Tables give the first ionization energy of europium as 5.67 eV.

In the gas phase, gadolinium has a first ionization energy of 6.15 eV as a free atom.

The first ionization energy of terbium is 5.86 eV.

What is the first ionization energy of dysprosium? It is 5.94 eV.